First-principles data

[r2SCAN] CaTa2H6 (space group I4/mmm): net magnetic moment = 0.00 μB/atom
[r2SCAN] C54 titanium disilicide (space group Fddd): resistivity at 300 K of a square wire 8 nm wide in r2SCAN = 22.4 μΩ cm
[r2SCAN+rVV10] Na3SrPd (space group Cmcm): volume = 33.4 Å³/atom
[PBEsol] TiNbMoAl (space group F-43m), same cell size and shape as TiNbMoRu (remark: doubtful): electron-phonon coupling constant λ = 0.076, electrons' mean free path at 300 K = 28.08 nm
[PBE] ErIr4B4 (space group P42/n): volume = 12.8 Å³/atom
[LDA] ZrV2C3 (space group I4/mmm): volume = 10.0 Å³/atom
[LDA] LuAl2 (space group Fd-3m), same cell size and shape as LaAl2: computed band gap = 0.00 eV; vs expt.: unstrained LuAl2 (Fd-3m): band gap = 0 eV (a metal, no gap)
[r2SCAN+rVV10] NiTcO3 (space group R3c): formation energy = -1.49 eV/atom